DFT results

compound	symmetry	system	method	remark	result	expt.
ammonium heptafluoroprotactinate ((NH4)2PaF7)	P21/c, monoclinic	(001) slab, top layer half a layer of H, then H	r2SCAN+rVV10	-	perpendicular relaxation of the outermost hydrogen atoms away from the slab's central plane -0.12 Å	-
Ca6GaN5	P63/mcm, hexagonal	mobile electrons	HSE06 + spin-orbit coupling	-	Seebeck coefficient S at T = 300 K and doping concentration 1e+18 cm⁻³ -369 μV K⁻¹; Seebeck coefficient S at T = 300 K and doping concentration 1e+19 cm⁻³ -182 μV K⁻¹; Seebeck coefficient S at T = 300 K and doping concentration 1e+20 cm⁻³ -55 μV K⁻¹	-
samarium chromite (SmCrO3)	Pnma, orthorhombic	-	PBE+U	-	heat of formation -3.10 eV/atom	-
CuBe2AlS4	I-4, tetragonal	temperature: 300, grain: 20, mass of: Cu, mass: 6.9	Boltzmann equation in r2SCAN, with Cu's mass set to 6.9	-	average lattice thermal conductivity at 300 K for a grain size of 20 nm (BTE, r2SCAN, atomic mass of one element modified) 8.35 W/mK	-
InAl4As4Sb	Imm2, orthorhombic	-	DD-r2SCANH	-	computed lowest direct bandgap 1.822 eV	-
LiAgF2	P63/mmc, hexagonal	-	DFT (PBEsol)	-	heat of formation -1.93 eV/atom	-
Co2CrGe Heusler alloy	-	-	r2SCAN meta-GGA	-	G 98.7 GPa; Young modulus 258 GPa; Poisson's ratio 0.31; density ρ 8.75 g cm⁻³; bulk modulus B 222 GPa; universal anisotropic index 1.7	-
Tl2Au2P2Se6	C2/m, monoclinic	(100) slab, top layer Se, then Tl, from the bulk band edges	HSE06 hybrid DFT	-	surface IP 5.47 eV	-
CeSi5	Immm, orthorhombic	-	r2SCAN meta-GGA	-	Ce 5d contribution to N(E_F) in states per eV per Ce atom 0.29; Ce 4f contribution to N(E_F) in states per eV per Ce atom 1.42; Si 3p contribution to N(E_F) in states per eV per Si atom 0.23	-
FeNi	P63/mmc	-	r2SCAN meta-GGA	-	shortest Fe–Ni bond length 2.51 Å	-
NbVGa2	P4/mmm, tetragonal	-	r2SCAN meta-GGA	-	ρλ along the worst axis 20.3 ×10⁻¹⁶ Ω m²	-
Ba2NdRuO6	C2/m, monoclinic	-	r2SCAN meta-GGA	without LO-TO splitting	highest Γ-point phonon frequency 758 cm⁻¹	-
CaYAgTeSe2	Cmcm, orthorhombic	-	r2SCAN+rVV10 shifted to the HSE06 gap	-	computed E_onset − E_g 0.90 eV; lowest photon energy with direct absorption coefficient α_dir ≥ 10 μm⁻¹ 2.95 eV; absorption coefficient at 589 nm from direct transitions 0.86 per μm; photovoltaic efficiency limit of a 0.5 μm film from direct optical transitions 16.3 %	-
BaSrMg2	Cm, monoclinic	-	r2SCAN meta-GGA	-	R(450 nm) 55 %; R(550 nm) 59 %; R(633 nm) 60 %; R(650 nm) 62 %	-
Ni2PtS6	C2/m	-	r2SCAN+rVV10	-	in-plane electron effective mass 0.56 m_e; electron density-of-states effective mass 1.3 m_e; N_c at 300 K 3.6e+19 cm⁻³; energy distance from the lowest conduction band to the next 0.24 eV; hole effective mass 1.2 m_e; hole mass m_h along the layers 1.6 m_e	-
CsLiUTe3	Cmcm, orthorhombic	-	r2SCAN+rVV10	-	uranium site moment 2.15 Bohr magnetons	-
Sr2Rh6P5	I4/mmm	-	r2SCAN meta-GGA	-	ε_2 at 3 eV excluding the intraband (Drude) term 9.7; ε_2 at 5 eV excluding the intraband (Drude) term 7.8	-
Sr2CdAs2	Cmc21, orthorhombic	neutral V_Cd	r2SCAN meta-GGA	-	M_tot(with vacancy) − M_tot(pristine) 0.00 Bohr magnetons	-
Mg4ZnO5	C2/m, monoclinic	V_O, Wyckoff position 4i (0.4, 0, 0.1)	r2SCAN with HSE06 band edges	further charges may be stable	luminescence band width at 300 K for capture of an electron by the defect with charge +2 0.69 eV	-
HfZr4N	C2/c, monoclinic	neutral V_Zr, 8f (0.1, 0.41, 0.95), under zirconium-rich growth conditions	r2SCAN meta-GGA	-	unrelaxed E_form 3.50 eV	-
SrGaS3	P-1, triclinic	temperature: 300 K	r2SCAN meta-GGA	-	κ_L,a 1.6 W/mK; κ_lat (b axis) 2.1 W/mK; phonon thermal conductivity parallel to c 2.2 W/mK	-
ZnSe(110) [F-43m]/ZrO2(110) [Fm-3m]	-	-	r2SCAN+rVV10	-	work of separation W_sep 0.685 J/m^2; minimum interfacial distance 1.90 Å; interface dipole 1.91 eV	-
triiron tetraselenide (Fe3Se4)	P-1, triclinic	-	r2SCAN meta-GGA	-	magnetisation μ_0M 0.30 T; electron spin polarisation at ε_F -29 %	Fe3Se4 (monoclinic, NiAs type with ordered vacancies, C2/m): saturation magnetisation 0.101 T (single crystal, 90 K, torque)
Sc6PdGa3	P21/m, monoclinic	-	r2SCAN meta-GGA	-	⟨V_Bader⟩(Sc) 13.1 Å3; ⟨V_Bader⟩(Pd) 31.2 Å3; ⟨V_Bader⟩(Ga) 28.9 Å3	-
BaLa2Mg9	R-3m, rhombohedral	-	r2SCAN meta-GGA	-	V_zz(La) -4.71 ×10²¹ V/m²; EFG asymmetry parameter η at the La site 0.00; abs(C_Q) for La 23.5 MHz; highest pure quadrupole resonance frequency of lanthanum 5.03 MHz	-
GaMo3Te3	P63/m, hexagonal	-	r2SCAN+rVV10	-	ε_2 at 3 eV excluding the intraband (Drude) term 20; ε_2 at 5 eV excluding the intraband (Drude) term 14	-
Ba2Y2O5	C2/m, monoclinic	Cl_O, Wyckoff position 2a at (0, 0, 0), chemical potentials most favourable to the defect	r2SCAN with HSE06 band edges	further charges may be stable	E_f(q = 0, E_F = E_VBM) 3.02 eV	-
LaS(100) [Fm-3m]/Pd3Sn(111) [Pm-3m]	-	-	r2SCAN+rVV10	-	work of separation W_sep 1.95 J/m^2; minimum interfacial distance 2.72 Å; contact potential difference Φ(film) − Φ(substrate) -2.76 eV	-
C12H12N2Te2	P-1, triclinic	under an applied pressure of 3 GPa	r2SCAN+D3(BJ)-ATM+SOC	-	volume 9.7 Å³/atom	C12H12N2Te2 (P-1) at ambient pressure: volume 11.63 Å³/atom (93 K, diffraction)
Rb2AgZnF6	I4/mmm, tetragonal	-	HSE06 hybrid DFT	-	computed smallest direct gap 2.33 eV	-
In6GaP5As2	Cm, monoclinic	-	r2SCAN+rVV10	-	computed widest band gap in the vicinity of the Fermi level 0.370 eV; computed E_LUMO − E_HOMO 0.370 eV	-
Hg3UTe2Cl6	P21/c, monoclinic	-	r2SCAN+rVV10	-	B_0 20 GPa	-